Formula; Space group; Case; Method; Remark; Result; measured
Li2PdO2; Immm; interstitial H, in the growth that favours it most; r2SCAN with HSE06 band edges; -; "defect formation energy ΔHD,q (q = +1, EF = EV) 0.37 eV; defect formation energy ΔHD,q (q = 0, EF = EV) 2.35 eV; defect formation energy ΔHD,q (q = -1, EF = EV) 4.77 eV"; -
rhombohedral Ca2Ag2Zn15; R-3m, no. 166; -; r²SCAN; -; formation energy per atom -0.21 eV/atom; -
orthorhombic FeOCl; Pmmn, no. 59; -; r2SCAN0; in its own antiferromagnetic order; net spin moment 0.00 μ_B/atom; -
monoclinic La2Cu2O5; Cc, no. 9; -; r2SCAN+U; -; formation energy per atom -2.40 eV/atom; -
cubic MgTiNiIr; F-43m, no. 216; -; r²SCAN; -; "Ti 3d partial density of states at the Fermi level per eV per Ti atom 0.77; Ni 3d partial density of states at the Fermi level per eV per Ni atom 0.93; Ir 5d partial density of states at the Fermi level per eV per Ir atom 0.35"; -
orthorhombic BaCu(CO3)F2; Pbcm, no. 57; -; r²SCAN; -; "hole effective mass along [100] 1.1 m_e; m*h,b 5.0 m_e"; -
trigonal Na14Cd2O9; P-3, no. 147; V_O, Wyckoff position 1a (0, 0, 0); HSE; further charges may be stable; "(2+/+) charge transition level above the VBM 1.50 eV; (2+/+) charge transition level below the CBM 1.39 eV; (+/0) charge transition level above the VBM 2.49 eV; donor ionization energy (+/0) 0.39 eV"; -
EuMg2H6; P4/mmm; -; r²SCAN; -; μ_0M_s 0.74 T; -
P4/nmm TaMoN(001) on Fm-3m TaN(100); -; -; r2SCAN+rVV10; -; "work of interfacial separation 3.64 J/m²; shortest interfacial contact distance 2.24 angstrom; work function difference (TaMoN minus TaN) -0.36 eV"; -
YAgZn17; R3m; -; r²SCAN; -; "real part of the dielectric function at 633 nm -11; Im(ε) at 633 nm 31"; -
rhombohedral Y4RhPd2; R-3m, no. 166; -; r²SCAN; -; "real part of the dielectric function at 633 nm -3.8; Im(ε) at 633 nm 12"; -
trirutile CoTa2O6; -; -; r2SCAN+U; -; calculated band gap Eg 3.14 eV; band gap = 3.22 eV (trirutile, powder, UV-Vis diffuse reflectance)